First-principles data

## NaLiTa2S4 (P-3m1, No. 164)
hybrid DFT (HSE06) results
lattice constant a: 3.352 Å
lattice constant c: 13.56 Å
density: 6.542 g/cm³
mean distance to the nearest neighbour: 2.531 Å
shortest distance from Na to its first shell of neighbours: 2.792 Å
longest distance from Na to its first shell of neighbours: 2.792 Å

## SiB6 (Pm-3m)
DFT-LDA results
lattice constant a: 4.082 Å
expt.: a = 4.13 Å (diffraction)

## Mg2AuAg (Fm-3m, No. 225), substitutional palladium on the gold site (PdAu), 1 out of 16
DFT (r2SCAN) results
lattice constant a: 6.552 Å
mean distance from the doped site to its 8 nearest neighbours: 2.811 Å
change in volume per atom: -0.218 %

## TlAsS2 (P21/c)
DFT (PBE) results
lattice constant a: 6.322 Å
lattice constant b: 11.655 Å
lattice constant c: 13.087 Å
cell angle β: 105.76 degrees

## 3R-MoS2 (R3m, No. 160)
HSE06+D3 results
lattice constant a: 3.136 Å
lattice constant c: 18.64 Å
density: 5.024 g/cm³
mean distance to the nearest neighbour: 2.381 Å
shortest distance from S to its first shell of neighbours: 2.381 Å
longest distance from S to its first shell of neighbours: 2.381 Å
expt.: a = 3.16, c = 18.45 Å (molybdenite-3R), density 5.0098 g/cm³ (3R, single crystal)

## Nb2CrMn (Fm-3m)
DFT (r2SCAN) results
lattice constant a: 6.135 Å
density: 8.423 g/cm³
mean distance to the nearest neighbour: 2.656 Å

## LaAgSeTe (R-3m, No. 166)
DFT (PBEsol) results
lattice constant a: 4.739 Å
lattice constant c: 34.79 Å
density: 6.673 g/cm³
mean distance to the nearest neighbour: 2.866 Å

## TaW2Mo (Immm), at 8 GPa
DFT (r2SCAN) results
lattice constant a: 3.159 Å
lattice constant b: 4.456 Å
lattice constant c: 8.994 Å
density: 16.91 g/cm³
mean distance to the nearest neighbour: 2.722 Å
shortest distance from Ta to its first shell of neighbours: 2.731 Å

## cubic NbN
OFR2 results
lattice constant a: 4.401 Å
expt.: a = 4.388 Å (δ, NaCl type, N-deficient, NbN0.88-NbN0.98)

## CdMn2Br6, substitutional selenium on the bromine site (SeBr) in a sheet, 1 out of 24
DFT (r2SCAN) results
lattice constant a: 6.753 Å
height between the outermost atoms: 3.214 Å
mean distance from the doped site to its 3 nearest neighbours: 2.568 Å
change in area per atom: -0.825 %

## CrB-type MoB, substitutional gold on the molybdenum site (AuMo), x_Au = 12.5%
DFT (r2SCAN) results
lattice constant a: 3.224 Å
lattice constant b: 8.498 Å
lattice constant c: 3.070 Å
mean distance from the doped site to its 7 nearest neighbours: 2.450 Å
change in volume per atom: 2.104 %

## LiYS2 (R-3m, No. 166)
DFT (r2SCAN) results
lattice constant a: 3.904 Å
lattice constant c: 18.48 Å
density: 3.268 g/cm³
mean distance to the nearest neighbour: 2.728 Å
expt.: a = 3.898, c = 18.56 Å